| Compound | Symmetry | Case | Functional | Remark | Result | experiment |
|---|---|---|---|---|---|---|
| PtS | P42/mmc | at 5 GPa | GGA-PBEsol | without LO-TO splitting | ω_max(Γ) 498 1/cm | - |
| cubic BN | - | under biaxial strain of +3% in the (110) plane | PBE+D3 | - | V/N 6.2 Å3/atom | unstrained BN (F-43m): volume 5.91 Å³/atom (diffraction) |
| LiMnF3 | R3, rhombohedral | - | r²SCAN | - | maximum local magnetic moment 4.20 μB; spontaneous magnetization 0.52 T; lowest energy among non-FM spin configurations, referenced to FM -12 meV per magnetic atom | - |
| CsBr2Cl | P2/m | - | HSE | - | computed min. direct gap 3.16 eV | - |
| TiGeO4 | I-4, tetragonal | - | r²SCAN | - | V/N 20.5 Å3/atom | - |
| RbScTiO4 | P-1, triclinic | - | r2SCAN+rVV10 | - | crystal density 4.03 g/cm³; formation energy with respect to competing phases 20 meV per atom; E_coh per atom 6.32 eV/atom | - |
| In2BP3 | I-4m2, tetragonal | - | PET-OMat-S (machine-learned potential) | - | G_H 38.09 GPa; Young's modulus (Voigt–Reuss–Hill average) 98.45 GPa; elastic tensor component C11 129.3 GPa; elastic tensor component C12 38.14 GPa; elastic tensor component C13 60.25 GPa; elastic tensor component C33 141.1 GPa | - |
| Ba2CrPaO6 | P4/mbm | compare: structure | DFT-LDA | - | LDA equilibrium volume 13.85 Å3/atom; LDA-calculated formation enthalpy ΔH_f at 0 K -3.234 eV/atom; maximum atomic moment m_max within the LDA 2.20 μB | - |